Calculated properties

Compound; Symmetry; Case; expt.; Theory; Result
ZnCrWO₇; P2₁; -; -; r2SCAN; net magnetic moment μ 0.00 μB per atom
CsPt₃Tl₅; P6/mmm; -; -; r2SCAN; formation energy per atom -0.23 eV per atom
CdHgTe2; P3m1; -; -; PBEsol; "unit-cell edge length a 4.603 Å; cell length c 7.543 Å; ρ 6.818 g/cm3; mean NN distance 2.820 Å"
lithium iodide; Fm3̄m; +1.5% biaxial strain parallel to (001); unstrained LiI (cubic, Fm-3m): density = 4.08 g/cm³; PBEsol; "ρ 4.233 g/cm3; mean NN distance 2.926 Å; shortest I nearest-neighbour distance 2.926 Å; longest center-to-vertex distance in the I coordination polyhedron 2.995 Å; perpendicular strain ε_⊥ along the (001) normal -0.866 %"
V₂OsSi; Ama2; -; -; r2SCAN; formation energy per atom -0.56 eV per atom
Pd₃Hg₂O₂; R3̄m; -; -; phonons alone in PBEsol, at 300 K; electron MFP at 300 K 10.1 nm
LuSbTe; P4/nmm; -; -; r²SCAN+rVV10, from the optical spectrum; Drude plasma energy ħω_p 4.45 eV
cubic antiperovskite Na₃OCl; -; +1% biaxial strain parallel to (001); unstrained Na3OCl (Pm-3m): volume = 18.18 Å³/atom (diffraction); PET-MAD-S 1.6 (machine-learned potential); V/N 18.0 Å³ per atom